Calculated properties

Within HSEsol, SrMgSb (space group I4/mmm) is found to have a calculated band gap of 0.0 eV.
Within DFT-r2SCAN, SrRh4Si3 (space group P2_1/m) is found to have a magnetization M of 0.0 μB per atom.
Within DFT-r2SCAN, SrS3 (space group Pc) is found to have a modulus of elasticity in shear of 13 GPa and a Young's modulus of 35 GPa.
Mg2Ru2P (space group P4/mbm) was studied in DFT-r2SCAN, where its volume equals 16 Å³/atom.
Cu4O(PO4)2 (space group Pnma) was studied in DFT-HSE06, where its calculated E_g (direct) equals 3.62 eV.
Ce2UN4 (space group Pbam) was studied in DFT-r2SCAN, where its magnetization M equals 0.3 μB per atom.
Within r2SCAN+rVV10, Eu3TaAs3O (space group Pnma) is found to have a Eu 5d contribution to N(E_F) in states per eV per Eu atom of 0.028, a Eu 4f contribution to N(E_F) in states per eV per Eu atom of 0.31, a Ta 5d contribution to N(E_F) in states per eV per Ta atom of 0.035, an As 4s contribution to N(E_F) in states per eV per As atom of 0.001, an As 4p contribution to N(E_F) in states per eV per As atom of 0.021 and an O 2p contribution to N(E_F) in states per eV per O atom of 0.009.
O vacancy in Ag2Zr(SeO3)2F2 (space group Cmce) (site 16g at 0.18 0.07 0.49) was studied in r2SCAN with HSE06 band edges (remark: further charges may be stable), where its (1+/2+) CTL above the VBM equals 0.80 eV, its (1+/2+) CTL below the CBM equals 2.95 eV, its (0/1+) CTL above the VBM equals 1.68 eV and its (0/1+) CTL below the CBM equals 2.08 eV.
Pm on Bi's site in BiVO4 (space group Pbcn) (in the growth that favours it most) was studied in r2SCAN with HSE06 band edges, where its ΔE_f(q = 0) with the Fermi energy at the VBM equals 0.25 eV.
Within r2SCAN+U, Li4HfVO6 (space group C2) is found to have an E_above_hull of 46 meV per atom, a theoretical density of 5.25 g/cm³ and a SOC-corrected formation energy of -2.740 eV atom⁻¹.
Ti2NbB6 (space group P6/mmm) was studied in DFT-r2SCAN, where its C11 equals 656 GPa, its C12 equals 87.5 GPa, its C13 equals 131 GPa, its C33 equals 470 GPa and its C44 equals 261 GPa.
Within r2SCAN shifted to the HSE06 gap, olivine-type Cd2GeO4 (space group Pnma) is found to have an absorption threshold for vertical transitions at α = 1 μm⁻¹ of 3.57 eV, a calculated absorption edge offset above E_g of 0.75 eV, an absorption threshold for vertical transitions at α = 10 μm⁻¹ of 4.28 eV, an optical absorption coefficient for vertical transitions at a wavelength of 589 nm of 0.00 per μm and a theoretical maximum power conversion efficiency of a 0.5 μm thick solar cell from direct absorption of 1.3 %.
BaIr2In9 (space group P6/mmm) was studied in DFT-r2SCAN, where its volume equals 25 Å³/atom. Experimentally, BaIr2In9 (P6/mmm) has a volume of 24.16 Å³/atom (293 K, diffraction).
chalcopyrite CdSiAs2 was studied in DFT-r2SCAN (remark: signs depend on the cell's orientation), where its piezoelectric constant d14 equals 2.9 pC/N and its piezoelectric constant d36 equals -2.5 pC/N.
Within WC, In4Al2AsP5 (space group P3m1) (remark: doubtful: it includes the strain energy of another functional's geometry) is found to have a heat of formation of -0.3 eV atom⁻¹.
CaSeO4 (space group I4_1/a) (300 K) was studied in DFT-r2SCAN, where its median mean free path of heat carriers equals 12 nm, its median group velocity v_g of the heat carriers equals 3.0 km/s and its median relaxation time of heat-carrying phonons equals 3.8 ps.
NaMoO2(PO4) (space group P21/c) was studied in DFT-HSE06, where its calculated E_g (direct) equals 4.24 eV and its calculated band gap in the presence of spin-orbit coupling equals 4.17 eV.
Within DFT-r2SCAN, Ba2MgAu3Ge4 (space group P-4m2) is found to have a real part of the dielectric constant at a wavelength of 633 nm of -0.54 and an imaginary part of the dielectric constant at a wavelength of 633 nm of 10.
Within DFT-HSE06, CaAgCrCl6 (space group P-31c) is found to have a calculated band gap of 3.2 eV.
Within r2SCAN+rVV10, Sr2CuAs2 (space group C2/m) is found to have a C11 of 97.7 GPa, a C12 of 21.9 GPa, a C13 of 40.1 GPa, a C22 of 132 GPa, a C23 of 29.1 GPa and a C33 of 96.0 GPa.
BaAsO3 (space group Fm-3m) was studied in QSGW, where its calculated band gap equals 2.0 eV.
La2ZrO5 (space group P21/c) was studied in DFT-r2SCAN, where its theoretical density equals 6.55 g/cm³ and its cohesive energy equals 7.22 eV atom⁻¹.
IrPb (space group Cmcm) was studied in DFT-PBEsol, where its volume equals 21 Å³/atom. Measurements on IrPb (P63/mmc) find a volume of 19.21 Å³/atom (diffraction).
Within r2SCAN and r2SCAN+rVV10, Pb5I2F8 (space group R3m) is found to have a max. electronic part of the linear EO coefficient r of 0.99 pm/V.
V_Se in Li8N2Se (space group I4_1md) was studied in r2SCAN with HSE06 band edges (remark: further charges may be stable), where its (1+/2+) CTL above the VBM equals 0.98 eV, its (1+/2+) CTL below the CBM equals 2.02 eV, its (0/1+) CTL above the VBM equals 1.63 eV and its (0/1+) CTL below the CBM equals 1.37 eV.
CeCu4Al8 (space group I4/mmm) was studied in DFT-r2SCAN, where its theoretical density equals 5.10 g/cm³.
SrCa2Au6 (space group Immm) was studied in DFT-r2SCAN, where its DOS at E_F equals 0.29 per eV per atom.
Within r2SCAN+D3(BJ), Ta2HfSnSe8 (space group C2/m) is found to have an average bond length from Sn to its 6 closest atoms of 2.742 Å and an average bond length from Hf to its 6 closest atoms of 2.672 Å.
Within r2SCAN+rVV10, C32H28N6NiO4 (space group P-1) is found to have a C 2p orbital occupancy per atom of 2.8, a carbon 2p band centre (filled states only, valence band top at zero) of -5.47 eV, an O 2p orbital occupancy per atom of 4.5 and an oxygen 2p band centre (filled states only, valence band top at zero) of -4.83 eV.
C12H18N8O6 (space group P-1) was studied in r2SCAN+rVV10, where its Pugh's ductility index (B/G) equals 3.05, its longitudinal sound velocity equals 3.83 km/s, its transverse acoustic velocity equals 1.83 km/s, its mean sound velocity v_m equals 2.06 km/s, its θ_D equals 299 K and its minimum lattice contribution to the thermal conductivity equals 0.99 W/(m·K).
Within r2SCAN+rVV10, bilayer AgNH3Br is found to have a work of adhesion (W_ad) of 0.314 J/m², a tangential stiffness of 14.9 GPa/nm and an interlayer gap between outermost atomic planes of 0.971 Å.
V_Sc in ScPSe3S (space group P-1) was studied in r2SCAN+rVV10 with HSE06 band edges, where its ZPL energy for electron capture by the 0 charge state equals 1.18 eV, its relaxation energy for electron capture in charge state 0 equals 0.58 eV, its emission peak energy for radiative electron capture in charge state 0 equals 0.60 eV and its PL band width W(300 K) for electron capture by the 0 state equals 0.42 eV.